formula, symmetry, system, expt., method, remark, result
Ce2(CN2)NCl, "Cmmm, #65", -, "volume = 17.88 Å³/atom (293 K, diffraction)", DFT-r2SCAN, -, volume per atom 17.5 A^3/atom
Ru2FeAl, "P4/mmm, #123", -, -, r2SCAN + spin-orbit coupling, -, Fe orbital moment for magnetization along the c axis 0.060 μ_B; orbital moment per Ru atom (M ∥ a) -0.006 μ_B; orbital moment per Fe atom (M ∥ a) 0.051 μ_B
LaPd, "Pnma, #62", -, -, DFT-r2SCAN, -, ε2^inter(3 eV) 12; ε2^inter(5 eV) 7.9
Zn0.9375Cd0.0625Se/AlP0.8125Sb0.1875 on Ge(110), -, -, -, HSE06 + spin-orbit coupling, this method failed a lab check: barrier for electrons, conduction band offset of the second layer with respect to the first layer -0.023 eV
CaNi2Ge, "P6_3/mmc, #194", -, -, DFT-r2SCAN, -, ε2^inter(3 eV) 6.2; ε2^inter(5 eV) 5.0
corundum-type In2S3, -, "sulfur-on-indium antisite defect, defect formation energy minimized over growth conditions", -, r2SCAN with HSE06 band edges, further charges may be stable, formation energy with the Fermi level at midgap 1.71 eV
NaGeO6I, "P312, #149", -3% biaxial (0001) strain at constant perpendicular cell length, -, PET-OMat-S (machine-learned potential), without LO-TO splitting, highest phonon wavenumber at q = 0 (without LO–TO splitting) 701 cm⁻¹
Zr2Ta, "C2/m, #12", -, -, DFT-r2SCAN, -, ⟨V_Bader⟩(Zr) 20.1 Å³; ⟨V_Bader⟩(Ta) 24.5 Å³